First-principles data

Formula	Space group	System	Method	Result	experiment
monoclinic MgSb2S4	C2/m, no. 12	at 300 K	r²SCAN+rVV10	phononic part of the thermal conductivity 3.2 W/m-K; κ_lat without phonon-isotope scattering 3.2 W/m-K; lattice thermal conductivity κ_L for 100 nm grains 2.4 W/m-K; phonon thermal diffusivity 2.2 mm²/s; ρc_v 1.47 MJ/(m³ K); heat-capacity-weighted anharmonic linewidth-to-frequency ratio in percent 2.6	-
tetragonal Sc2Ba3O5Se	P4/mmm, no. 123	at 300 K	r²SCAN	phononic part of the thermal conductivity 3.6 W/m-K; κ_lat without phonon-isotope scattering 3.6 W/m-K; lattice thermal conductivity κ_L for 100 nm grains 2.8 W/m-K; phonon thermal diffusivity 1.8 mm²/s; ρc_v 1.96 MJ/(m³ K); heat-capacity-weighted anharmonic linewidth-to-frequency ratio in percent 2.2	-
tetragonal USrP2S8	P42/mbc, no. 135	at 600 K	r²SCAN+rVV10	κ_ph ∥ a 0.74 W/m-K; lattice thermal conductivity along [010] 0.74 W/m-K; lattice thermal conductivity along the c axis 1.2 W/m-K	-
monoclinic aluminum tantalate	C2/m, no. 12	at 300 K	r²SCAN	κ_ph ∥ a 15 W/m-K; lattice thermal conductivity along [010] 23 W/m-K; lattice thermal conductivity along the c axis 15 W/m-K	thermal conductivity 3.9 W/(m K) (polycrystal, 94.5% dense, 298 K, laser flash with DSC heat capacity)
tetragonal ordered Ge0.25Si0.75	P-4m2, no. 115	at 300 K	r²SCAN	phononic part of the thermal conductivity 85 W/m-K; κ_lat without phonon-isotope scattering 95 W/m-K; lattice thermal conductivity κ_L for 100 nm grains 22 W/m-K; phonon thermal diffusivity 51 mm²/s; ρc_v 1.65 MJ/(m³ K); heat-capacity-weighted anharmonic linewidth-to-frequency ratio in percent 0.34	Ge0.25Si0.75 (alloy, amorphous): thermal conductivity 0.76 W/(m K) (298 K, sputtered film, out-of-plane)
Fe2P2O7	P21/c	at 300 K	r²SCAN+U	κ_ph ∥ a 1.6 W/m-K; lattice thermal conductivity along [010] 2.1 W/m-K	-
rhombohedral Zr3FeF15	R-3c, no. 167	at 600 K	r²SCAN+U	phononic part of the thermal conductivity 2.1 W/m-K; κ_lat without phonon-isotope scattering 2.1 W/m-K; lattice thermal conductivity κ_L for 100 nm grains 2.0 W/m-K; phonon thermal diffusivity 0.65 mm²/s; ρc_v 3.28 MJ/(m³ K); heat-capacity-weighted anharmonic linewidth-to-frequency ratio in percent 7.0	-
rhombohedral AuSiP	R3m, no. 160	at 300 K	r²SCAN	κ_ph ∥ a 22 W/m-K; lattice thermal conductivity along [010] 22 W/m-K; lattice thermal conductivity along the c axis 29 W/m-K	-